- TlHgAsS3 (space group Cmce), conduction-band electrons: r²SCAN+SOC Seebeck coefficient at 900 K (doping 1e+18 per cm³) -604 μV/K, Seebeck coefficient at 900 K (doping 1e+19 per cm³) -408 μV/K, Seebeck coefficient at 900 K (doping 1e+20 per cm³) -226 μV/K
- BaPtCuIn5 (space group Imm2): r²SCAN energy of formation -0.5 eV per atom
- MoFe2P12 (space group Pbcn), O_P, site 8d at 0.09 0.44 0.36, in the growth that favours it most: r²SCAN with HSE06 band edges formation energy with Fermi level in mid gap 2.01 eV
- Ba2ZnBi2 (space group Ibam), conduction-band electrons: r²SCAN+SOC (remark: The undoped crystal's own electrons and holes change the coefficient by 10 μV/K or more up to 10²⁰ per cm³ at 300 K, up to 10²⁰ at 600 K and up to 10²¹ at 900 K, and the second set's often at heavier doping and lower temperature too. Those values, of which some even have their sign reversed, hang on the overlap, and on giving electrons and holes the same relaxation time. r2SCAN can close a real gap. HSE06 gives these bands no gap) highest power factor over relaxation time (300 K) 5.1 ×10¹⁰ W/(m K² s), highest power factor over relaxation time (600 K) 19 ×10¹⁰ W/(m K² s), highest power factor over relaxation time (900 K) 33 ×10¹⁰ W/(m K² s)
- chalcopyrite CdSnAs2 (space group I-42d): BEEF-vdW isotropic shear modulus 21.8 GPa, isotropic Young's modulus 56.0 GPa, isotropic Poisson's ratio 0.286, elastic constant C11 63.0 GPa, elastic constant C12 34.0 GPa, elastic constant C13 34.5 GPa [experiment: Young's modulus 75 GPa]
- Ba5P4 (space group Cmce), conduction-band electrons: r²SCAN+SOC (remark: The undoped crystal's own electrons and holes change the coefficient by 10 μV/K or more up to 10¹⁸ per cm³ at 900 K, and the second set's often at heavier doping and lower temperature too. Those values hang on the gap, and on giving electrons and holes the same relaxation time. r2SCAN usually makes a gap too narrow. HSE06 gives these bands a gap of 1.52 eV) Seebeck coefficient at 600 K (doping 1e+18 per cm³) -776 μV/K, Seebeck coefficient at 600 K (doping 1e+19 per cm³) -578 μV/K, Seebeck coefficient at 600 K (doping 1e+20 per cm³) -379 μV/K, Seebeck coefficient at 600 K (doping 1e+21 per cm³) -178 μV/K
- FePtNi4 (space group Cmmm), +1.5% biaxial strain in the (100) plane: r²SCAN net moment 1.1 μB per atom
- Ag2GeO3 (space group Cmc21), conduction-band electrons: HSE06+SOC Seebeck coefficient at 900 K (doping 1e+18 per cm³) -507 μV/K, Seebeck coefficient at 900 K (doping 1e+19 per cm³) -313 μV/K, Seebeck coefficient at 900 K (doping 1e+20 per cm³) -137 μV/K
- La2MgNiO6 (space group R-3): r²SCAN+U distance to the next valence band 0.07 eV
- Ni4Pt (space group Imma): r²SCAN mean Bader charge (Ni) 0.17 e, mean Bader charge (Pt) -0.67 e
- ZrSn3S8 (space group P-3m1), Br substituting for S (site 4 of 4), 1 in 24: Hartree-Fock (remark: doubtful) calculated widest gap near the Fermi level 3.681 eV
- LuNi2B2C (space group I4/mmm): r²SCAN, for its lowest face surface energy 1.79 J/m², work function 4.21 eV
- NdPdSb2 (001) surface (space group P4/nmm): r²SCAN work function 4.7 eV
- Bi3SbAs4 (space group Pm-3m): HSE06 calculated band gap 0.0 eV
- BaNiAtO6 (space group C2), at 600 K: r²SCAN+U lattice thermal conductivity 2.2 W/(m K), isotopically pure lattice thermal conductivity 2.2 W/(m K), lattice thermal conductivity in 100 nm grains 1.8 W/(m K), lattice thermal diffusivity 0.87 mm²/s, isochoric heat capacity 2.50 MJ/(m³ K), heat capacity weighted anharmonic linewidth percent of frequency 3.9
- BiAl2S4 (space group P4/nnc): r²SCAN energy of formation -1.0 eV per atom
- B2 HfRu: revPBE lattice constant a 3.263 Å [experiment: a = 3.225 Å (diffraction)]
- Al6NP5 (space group Pmm2): PET-OMat-S (machine-learned potential) lowest optical phonon at the zone centre (negative if imaginary) 95.98 cm⁻¹, mean lattice thermal conductivity at 300 K 18.88 W/(m K), mean lattice thermal conductivity at 300 K with a single isotope of each element 18.88 W/(m K)
- La6As2SbBi3 (space group C2/m): MACE-MPA-0 (machine-learned potential) volume 34 Å³ per atom
- Pd3Pb2S2 (space group Pmmn): r²SCAN energy of formation -0.5 eV per atom
- ScCu2 (space group I4/mmm): r²SCAN rms displacement along one axis at 0 K (Sc) 0.044 Å, rms displacement along one axis at 0 K (Cu) 0.048 Å
- KTlSe (space group Pbcm): r²SCAN+rVV10 net moment 0.0 μB per atom
- N (space group Cmcm), -1.5% uniaxial strain along [010]: HSE06+D3 calculated smallest direct gap 9.531 eV, energy relative to the unstrained cell 0.459 meV/atom, uniaxial stress, positive in tension -0.112 GPa [experiment: N2 (Pa-3): optical gap 8.5 eV (film, 6 K, VUV absorption)]
- ordered AgGaSe1.5S0.5 (space group C2): derived from AMSET without the carriers' screening of phonons (r²SCAN's bands fitted to HSE06's, with spin-orbit coupling), and from the phonons' Boltzmann equation (r²SCAN) peak figure of merit with holes at 600 K for the lattice scaled from 300 K 0.845